Computed values

YGa/Si (111) Schottky junction by DFT-r2SCAN => energy per unit interface area 0.46 J/m^2
Ca2MgAl2Si3O12 [P-1] by DFT-r2SCAN => formation energy relative to the convex hull 6 meV per atom, E_coh per atom 6.30 eV/atom, ρ_calc 3.36 g/cm3
potassium pentavanadate [P31m, no. 157] by DFT-HSE06 => calculated band-gap energy 3.53 eV
NpP2O6F2 [C2/m, no. 12] by r2SCAN+rVV10 shifted to the HSE06 gap => n_c(589 nm) 1.60, n (λ = 589 nm, E at 10° to a) 1.69, index of refraction at 589 nm along a principal axis tilted 10° from b 1.69
Sc6Sn2O [P-3m1], (20-21) surface by DFT-r2SCAN => work function 3.53 eV
ordered Cd0.8Hg0.2Se [R3m, no. 160], under an applied pressure of 2 GPa by DFT-r2SCAN => average volume per atom 28.0 Å3/atom
YHg3 [P63/mmc, no. 194] by DFT-r2SCAN => unscreened plasma energy of the conduction electrons 5.18 eV, lowest of the three principal unscreened plasma energies 5.11 eV, lowest plasmon frequency 11.14 eV, −ε_1/ε_2 at 633 nm 0.93, solar absorptance of an opaque sample 29 %, visible light transmittance of a 10 nm film 30 %
I-42d MgGeAs2(001) on Pm-3m BaZrO3(100) by r2SCAN+rVV10 with HSE06 band edges => valence band offset E_v(MgGeAs2) − E_v(BaZrO3) 3.37 eV, conduction band offset E_c(MgGeAs2) − E_c(BaZrO3) 0.207 eV
Sr2AuF6 [Cmce, no. 64], for T = 300 K by DFT-r2SCAN => cubic anharmonic force as a percentage of the harmonic force at classical thermal displacements 25, four-phonon scattering as a percentage of all scattering of heat-carrying phonons 12, percentage of κ_lat carried by phonon coherences 11
Ag6AuIn [P4/mmm] by DFT-r2SCAN => Im ε_inter at ħω = 0.5 eV 106, Im ε_inter at ħω = 0.75 eV 44, Im ε_inter at ħω = 1 eV 23, Im ε_inter at ħω = 1.25 eV 13, Im ε_inter at ħω = 1.5 eV 8.5, Im ε_inter at ħω = 2 eV 5.1
C10H16ClNO4 [P21/m, no. 11] by r2SCAN+rVV10 shifted to the HSE06 gap => direct absorption edge (α = 1 μm⁻¹) 5.29 eV, calculated absorption onset energy minus bandgap 0.10 eV, direct absorption edge (α = 10 μm⁻¹) 5.34 eV, direct optical absorption coefficient α at λ = 589 nm 0.00 per μm, ideal solar cell efficiency for a 0.5 μm thick absorber with direct absorption only 0.0 %
Sr3Al2HfO8 [P-3m1, no. 164] by r2SCAN shifted to the HSE06 gap => direct absorption edge (α = 1 μm⁻¹) 5.34 eV, calculated absorption onset energy minus bandgap 0.12 eV, direct absorption edge (α = 10 μm⁻¹) 6.33 eV, direct optical absorption coefficient α at λ = 589 nm 0.00 per μm, ideal solar cell efficiency for a 0.5 μm thick absorber with direct absorption only 0.0 %
Tl2SrFe3F12 [C2/m] by r2SCAN+U => minimum Fe–F interatomic distance 1.91 Å, minimum Tl–F interatomic distance 2.53 Å, minimum Sr–F interatomic distance 2.54 Å
SnHgS2 [P-3m1, no. 164] by AFQMC => E_coh per atom 2.842 eV/atom
Si0.5P0.25Ti0.25O2.125 glass by r2SCAN with HSE06's shift (remark: a learned potential made the glass) => calculated Tauc gap 4.61 eV, refractive index at a wavelength of 633 nm 1.652
α-Mg2V2O7 [P21/c], interstitial Mg by r2SCAN with HSE06 band edges (remark: further charges may be stable) => emission FWHM at 300 K for hole capture in charge state +1 0.70 eV
Pd5InSb [P4/mmm, no. 123] by DFT-HSE06 => calculated band-gap energy 0.00 eV
BaCu2GeS4 [P3121, no. 152] by BLYP => average volume per atom 23.7 Å3/atom [measured: BaCu2GeS4 (P31): volume = 21.65 Å³/atom (diffraction)]
ZrSn2S5Se [P3m1], +1.6% biaxial strain in the (0001) plane, other dimensions held by HSE06+D3(BJ) => calculated band-gap energy 1.53 eV
LaAsTe [Pnma, no. 62] by DFT-HSE06 => calculated band-gap energy 0.48 eV
TlGa2F9 [P321, no. 150] by r2SCAN shifted to the HSE06 gap => n(E ⊥ c) at 589 nm 1.54, n_c(589 nm) 1.57
La2MgFeC [P4/mmm, no. 123] by DFT-r2SCAN => width of the hyperbolic region 0.00 eV, average interband contribution to Im(ε) in the 800–2500 nm range 34
inyoite (CaB3O3(OH)5·4H2O) by LAK => average volume per atom 8.3 Å3/atom
YRu6P4 [P-6m2, no. 187], neutral ruthenium vacancy (12-fold site), supercell size: 33 atoms by optB88-vdW (remark: doubtful: the average over energy may be far from the value at the Fermi level itself, and can even change the other way) => N(E) within ~0.4 eV of E_F 0.511 states/eV per atom
HfTaAg [P4/nmm, no. 129] by DFT-HSE06 (remark: without LO-TO splitting) => highest phonon wavenumber at q = 0 (without LO–TO splitting) 177 cm-1
Ge0.28Te0.23Se0.49 glass by r2SCAN+rVV10 (remark: a learned potential made the glass; its conductivities tend to be high) => minimum thermal conductivity κ_min at 300 K from the Cahill model 0.25 W/mK, high-temperature minimum thermal conductivity (Cahill model) 0.25 W/mK, v_L 2.16 km s⁻¹, v_T 1.18 km s⁻¹
CuSn2 [Fm-3m, no. 225], keeping the PdSn2 lattice by DFT-r2SCAN (remark: doubtful) => N(E) within ~0.2 eV of E_F 0.486 states/eV per atom, average Fermi velocity 11.02 10⁵ m/s
IrCo4NiGa2 [R-3m, no. 166] by DFT-r2SCAN => calculated band-gap energy 0.00 eV
ZnScAlSSe3 [P1, no. 1] by mBJ => electron effective mass 1.06 m₀
C12H14O2S [P21, no. 4] by r2SCAN+rVV10 => formation enthalpy -0.15 eV/atom
pseudobrookite magnesium dititanate, lithium dopant on a magnesium site, in the growth regime where the defect forms most readily by r2SCAN with HSE06 band edges (remark: further charges may be stable) => formation energy E_f of the defect with charge 0 for a Fermi level at the top of the valence band 1.92 eV, formation energy E_f of the defect with charge -1 for a Fermi level at the top of the valence band 2.88 eV
vertical BiBrTe/In2Se3-tet heterostructure of monolayers by r2SCAN+rVV10 => interface binding energy 11.74 meV/Å^2, d_int 3.597 Å